With revPBE, we obtain for rock-salt titanium carbide (space group Fm-3m) a formation energy from the elements of -0.79 eV per atom. In experiments on TiC (Fm-3m), the formation enthalpy is -186 kJ/mol (298 K, calorimetry).

With r2SCAN+rVV10, we obtain for KCsTe5 (space group Cm) a formation energy from the elements of -0.64 eV per atom.

Calculations on Ga2NaKTe4 (space group C2/c) with r2SCAN+rVV10 yield a formation energy from the elements of -0.74 eV per atom.

With DFT-r2SCAN, we obtain for WTa3B4 (space group Pm) a formation energy from the elements of -0.76 eV per atom.

With r2SCAN+rVV10, we obtain for NpTl8S6 (space group R-3) a formation energy from the elements of -0.71 eV per atom.

With r2SCAN+rVV10, we obtain for PdSe2S4Br2 (space group P-1) a formation energy from the elements of -0.14 eV per atom.

With DFT-r2SCAN, we obtain for PaYbSr2O6 (space group R-3m) a formation energy from the elements of -3.42 eV per atom.

With DFT-r2SCAN, we obtain for MoCuO3 (space group P2_1/m) a formation energy from the elements of -1.61 eV per atom.

With DFT-PBEsol, we obtain for MgCaSrSi7 (space group P-4m2) a formation energy from the elements of -0.16 eV per atom.

With DFT-r2SCAN, we obtain for AlInScN3 (space group P3m1) a formation energy from the elements of -1.10 eV per atom.

With DFT-r2SCAN, we obtain for Ga8Cu3Y3 (space group C2/m) a formation energy from the elements of -0.51 eV per atom.

With DFT-r2SCAN, we obtain for CuCaN (space group P4_2/mmc) a formation energy from the elements of -0.66 eV per atom.

Calculations on low-temperature monoclinic BaBiO3 (space group P21/c) with DFT-r2SCAN yield a formation energy from the elements of -2.00 eV per atom.

Calculations on AlB2-type VB2 (space group P6/mmm) with DFT-r2SCAN yield a formation energy from the elements of -0.77 eV per atom. When VB2 (P6/mmm) is measured, the formation enthalpy is -203.67 kJ/mol (298 K).

Calculations on ZrPd2Ga (space group P63/mmc) with DFT-PBEsol yield a formation energy from the elements of -0.78 eV per atom.

Calculations on Co4Sc5Sb (space group P4/mmm) with SevenNet-l3i5 (machine-learned potential) yield a formation energy from the elements of -0.44 eV per atom.

Calculations on CuMo (space group Pnma) with DFT-r2SCAN yield a formation energy from the elements of 0.26 eV per atom.

With DFT-r2SCAN, we obtain for 9R-barium ruthenate a formation energy from the elements of -2.04 eV per atom.

With DFT-r2SCAN, we obtain for La2ScCrSe6 (space group P21/c) a formation energy from the elements of -1.87 eV per atom.

With DFT-PBEsol, we obtain for Ni2TaZrGe4 (space group P4mm) a formation energy from the elements of -0.50 eV per atom.

With DFT-r2SCAN, we obtain for Zn3RuMg2 (space group R-3m) a formation energy from the elements of -0.24 eV per atom.

Calculations on La8Ge5I (space group I-4) with DFT-r2SCAN yield a formation energy from the elements of -0.98 eV per atom.

Calculations on Al2Ga2As3Sb (space group R3m) with PET-MAD-S 1.6 (machine-learned potential) yield a formation energy from the elements of -0.42 eV per atom.

With r2SCAN+U+rVV10, we obtain for Cr2KCl6 (space group P-31m) a formation energy from the elements of -1.56 eV per atom.